1. C10H8N6O4Tl2 (P21/c): r2SCAN+rVV10 avg. Bader vol. (Tl) 30.5 Å3, avg. Bader vol. (C) 7.5 Å3, avg. Bader vol. (O) 15.3 Å3, avg. Bader vol. (N) 14.9 Å3, avg. Bader vol. (H) 5.4 Å3
2. AuSn (I4/mmm): DFT-r2SCAN small-sphere absorption in water over the 400–700 nm range 7.1 μm²/μm³, small-sphere absorption in water over the 700–1350 nm range 1.7 μm²/μm³
3. In2ZnSiO4 (C2/m), +1.5% biaxial strain parallel to (001): DFT-r2SCAN unit cell dimension a 13.14 Å, unit cell dimension b 2.919 Å, cell length c 5.186 Å, density 6.506 g cm⁻³, avg. NN distance r_NN 1.956 Å, shortest center-to-vertex distance in the In coordination polyhedron 2.252 Å
4. scandium oxysulphide (Sc2O2S) (P63/mmc), oxygen vacancy defect (VO), at the allowed chemical potentials that minimize its formation energy: r2SCAN with HSE06 band edges (remark: further charges may be stable) ΔE_f(q = +2) with the Fermi energy at the VBM -2.89 eV, ΔE_f(q = +1) with the Fermi energy at the VBM -1.37 eV, ΔE_f(q = 0) with the Fermi energy at the VBM 0.71 eV
5. Cs3NaZn2F8 (P-3m1): DFT-r2SCAN average Cs Bader charge 0.92 e, average Na Bader charge 0.91 e, average Zn Bader charge 1.43 e, average F Bader charge -0.82 e
6. YBi2O4Cl (P4/mmm), valence-band holes: HSE06 with spin–orbit coupling Seebeck coefficient α for a doping density of 1e+18/cm³ at 900 K 723 μV/K, Seebeck coefficient α for a doping density of 1e+19/cm³ at 900 K 525 μV/K, Seebeck coefficient α for a doping density of 1e+20/cm³ at 900 K 330 μV/K, Seebeck coefficient α for a doping density of 1e+21/cm³ at 900 K 156 μV/K
7. dimagnesium tricarbide (Mg2C3) (C2/m), neutral carbon vacancy defect (VC), 4i, frac. coords. 0.2 0 0.24, μ_C at the C-rich limit: DFT-r2SCAN ΔM_tot 0.0 Bohr magnetons
8. GeInSbSe (P3m1): r2SCAN+D3(BJ) (remark: doubtful) electron effective mass 0.12 m0
9. Ca2LaAu2 (P4/mbm): DFT-r2SCAN real part of the dielectric function at 633 nm -5.7, Im(ε) at 633 nm 13
10. Ba5(BO3)3F (Pnma): rVV10 unit cell dimension a 7.624 Å, unit cell dimension b 14.932 Å, cell length c 10.364 Å; vs observed: a = 7.608, b = 14.83, c = 10.287 Å (orthorhombic, Sr5(BO3)3F type, Pnma setting, X-ray diffraction, on the paper's own axes)
11. ScZr14Ti (Amm2): DFT-r2SCAN Sc 3d partial density of states at the Fermi level per eV per Sc atom 0.75, Zr 4d partial density of states at the Fermi level per eV per Zr atom 1.06, Ti 3d partial density of states at the Fermi level per eV per Ti atom 1.06
12. Rb2GaAlO4 (I-4): TM computed lowest direct band-gap energy E_dir 3.713 eV